compound & symmetry & case & experimental value & functional & volume [Å³ per atom] \\
\hline
Ga$_{2}$As$_{2}$Se$_{3}$Te$_{3}$ & No. 10 & uniaxial strain ∥ [010]: -1% & - & DFT (PBEsol) & 24.1 \\
SnGeO4 & C2/m & - & - & DFT (PBEsol) & 13.3 \\
RbFePuSe$_{3}$ & No. 11 & - & - & r2SCAN+rVV10 & 29.9 \\
BiCuMgS$_{3}$ & No. 11 & - & - & r2SCAN meta-GGA & 20.0 \\
Mg2SiO4 & P-3m1 & +1.5% biaxial strain in the (0001) plane & unstrained Mg2SiO4 (Pnma): volume 10.37 Å³/atom (295 K, diffraction) & rigid-ion Morse (force field) & 11.0 \\
CrIr & No. 123 & - & - & MS-PBEl & 12.7 \\
Pt$_{5}$CuZn$_{4}$ & No. 123 & - & - & r2SCAN meta-GGA & 14.1 \\
BaY$_{3}$Ru & No. 194 & - & - & r2SCAN meta-GGA & 34.0 \\
K$_{2}$NiO$_{2}$ & No. 139 & - & volume 20.06 Å³/atom (diffraction) & r2SCAN meta-GGA & 19.6 \\
4Hb-tantalum disulfide & - & - & TaS2 (Fmm2): volume 35.06 Å³/atom (diffraction) & HSE06+D3(BJ) & 17.8 \\
BaMgAsH & No. 129 & - & - & DFT (PBEsol) & 22.2 \\
Y$_{3}$RuPt$_{2}$In$_{2}$Sn & No. 38 & - & - & r2SCAN meta-GGA & 21.4 \\
diniobium carbide (Nb$_{2}$C) & No. 164 & - & - & DFT (PBEsol) & 13.8 \\
Sc$_{4}$PtCdAlGa & No. 160 & - & - & r2SCAN meta-GGA & 19.5 \\
Ga$_{3}$AlN$_{4}$ & No. 156 & (0001) plane strained biaxially by +1.2% & - & r2SCAN meta-GGA & 11.4 \\
RbKNa$_{2}$Bi$_{2}$Si$_{2}$O$_{7}$(CO$_{3}$)$_{2}$ & No. 3 & - & - & r2SCAN+rVV10 & 13.8 \\